Simulation summary

We ran r²SCAN+rVV10 on Ba2AuN (space group R-3m) (remark: without LO-TO splitting) and found that its highest Γ-point phonon frequency is 344 cm-1.
Measurements on C6H16Br2GeP2 (C2/c) find a volume of 11.41 Å³/atom (120 K, diffraction). We ran r²SCAN+rVV10 on C6H16Br2GeP2 (space group C2/c) and found that its atomic volume is 11.1 Å³/atom.
When rhombohedral BaTiO3 (11-20) covered by SiO2 (100) [P4_12_12] is calculated with r²SCAN+rVV10, the shortest interatomic distance across the interface is 1.60 Å.
We ran r2SCAN on Ta2WMn (space group Fm-3m) and found that its formation energy is -0.03 eV/atom.
When argentic fluoride (AgF2) (space group Cmce) is calculated with r²SCAN shifted to the HSE06 gap, the refractive index n (λ → ∞) is 2.12, the high-frequency relative permittivity is 4.51, the real part of the complex refractive index at 589 nm is 2.47, the birefringence in the long-wavelength limit is 0.691, the optical birefringence at 589 nm is 1.106 and the direct absorption onset at α = 1 μm⁻¹ is 2.74 eV.
When Lu8Te (space group P-62m) is calculated with r2SCAN, the elastic tensor component C11 is 101 GPa, the elastic tensor component C12 is 30.7 GPa, the elastic tensor component C13 is 26.3 GPa, the elastic tensor component C33 is 102 GPa and the elastic tensor component C44 is 44.6 GPa.
We ran HSE06 with spin-orbit coupling on chalcopyrite lithium gallium ditelluride (space group I-42d) and found that its difference between the direct and fundamental band gaps (HSE06+SOC) is 0.13 eV and its SOC-induced band gap narrowing (HSE06) is 0.29 eV.
We ran r2SCAN on Ca6Cu2Sn7 (space group C2/m) and found that its mean Bader effective charge QB of Ca is 1.37 e, its mean Bader effective charge QB of Cu is -0.49 e and its mean Bader effective charge QB of Sn is -1.03 e.
When Sc6MnSb2 (space group P-62m) is calculated with r2SCAN, the product of resistivity and electron mean free path along the least favourable axis is 59.7 ×10⁻¹⁶ Ω m² and the spin polarization P of the electric current is 9 %.
When a cobalt-site vacancy in 2H-silver cobaltite (space group P6_3/mmc) is calculated with HSE06, the ε(2−/3−) − Ev is 1.99 eV and the Ec − ε(2−/3−) is 0.77 eV.
We ran r2SCAN on Sc6Rh5In (space group Immm) and found that its DOS at the Fermi level is 0.47 per eV per atom.
We ran r²SCAN+U on InMoO4 (space group Cmmm) and found that its average second-order on-site IFC of In atoms is 267 N/m, its average second-order on-site IFC of Mo atoms is 448 N/m and its average second-order on-site IFC of O atoms is 216 N/m.
We ran HSE06+SOC on hole-type charge carriers in calcium monoaluminate (CaAl2O4) (space group P2_1/c) (remark: The holes are so heavy that they may hop rather than move in bands, which the calculation assumes) and found that its Seebeck coefficient α for a doping density of 1e+18/cm³ at 600 K is 837 uV/K, its Seebeck coefficient α for a doping density of 1e+19/cm³ at 600 K is 638 uV/K, its Seebeck coefficient α for a doping density of 1e+20/cm³ at 600 K is 440 uV/K and its Seebeck coefficient α for a doping density of 1e+21/cm³ at 600 K is 244 uV/K.
When the (110) ordered Hg0.25Cd0.75Se surface (space group P-43m) (Cd2Se2-terminated, with HgCdSe2 beneath, from the bulk band edges) is calculated with HSE06, the valence band maximum below the vacuum level is 6.08 eV.
We ran r²SCAN+rVV10 on Ba3SbO (space group Cmcm) and found that its Vzz at the Sb nucleus is -2.19 ×10²¹ V/m², its asymmetry parameter η of the Sb EFG tensor is 0.63, its magnitude of CQ(Sb) is 28.7 MHz, its position of the highest-frequency peak in the antimony NQR spectrum is 8.08 MHz, its Vzz at the O nucleus is -0.54 ×10²¹ V/m² and its asymmetry parameter η of the O EFG tensor is 0.60.
When TlMgGaCl6 (space group P312) is calculated with HSE06 (remark: doubtful), the electron band mass is 1.16 mₑ.